DFT results

compound	symmetry	system	method	mean atomic volume [Å³/atom]	experiment
V3Fe	Pm-3n	biaxially strained by -2.25% in the (001) plane	hybrid DFT (HSE06)	11.6	-
Hf10Si7	P-31m	-	DFT (r2SCAN)	18.1	-
RbKH2	R-3m	-	DFT (r2SCAN)	24.8	-
LaVxSc1−xO3 (x = 0.375)	Pnma	statistically disordered mixed crystal	r2SCAN+U	12.9	-
Ba2NH (barium nitride hydride)	P-3m1	-	hybrid DFT (HSE06)	23.1	Ba2NH (R-3m): volume 23.97 Å³/atom (293 K, diffraction)
Ce3Co11B4	P6/mmm	-	DFT (r2SCAN)	11.9	volume 12.15 Å³/atom (diffraction)
Sr3InSbO7	I4mm	-	hybrid DFT (HSE06)	14.6	-
RuRh	Pmma	-	DFT (r2SCAN)	13.6	-
Mg3NSb	Pm-3m	-	DFT-LDA	15.8	-
C3Te2	Cmce	at a pressure of 4 GPa	rev-vdW-DF2	16.9	-
Laves phase U2Fe3Ge	-	-	DFT (r2SCAN)	15.6	-
V3Zn	Cmmm	-	DFT (r2SCAN)	13.4	-
CaAg2SiS4	I222	-	optB86b-vdW	20.9	-
As2S2Se	R3m	-	r2SCAN+rVV10	21.2	-
PbMgZnF6	P-31c	-	DFT (r2SCAN)	14.2	-
rhombohedral barium titanate	R3m	-	PET-OMat-S (machine-learned potential)	13.6	volume 12.84 Å³/atom (diffraction)
NaMgBO3	C2/m	-	DFT (r2SCAN)	9.9	NaMgBO3 (C2/c): volume 10.02 Å³/atom (295 K, diffraction)
ordered Sn3Sb0.5As3.5	R-3	-	DFT (r2SCAN)	23.9	-
Cs8Cd7FeIn8F48	Cm	-	DFT (r2SCAN)	17.9	-
rock salt gallium nitride	Fm-3m	biaxially strained by -1.5% in the (110) plane	DFT (PBEsol)	9.2	unstrained GaN (P63mc): volume 11.52 Å³/atom (diffraction)
half-Heusler TiPtSn	F-43m	-	DFT (r2SCAN)	19.8	volume 19.48 Å³/atom (diffraction)
Cu(BF4)F2	C2/m	-	r2SCAN+rVV10	11.3	-
Li3UO4	I4/mmm	-	r2SCAN+U	10.5	-
YMoN3	C2/c	-	DFT (r2SCAN)	14.9	-